The first ionization energy is 7.55 eV for Ta, 7.36 eV for Ru, 14.53 eV for N, 5.79 eV for In, 6.03 eV for Pu and 6.15 eV for Gd.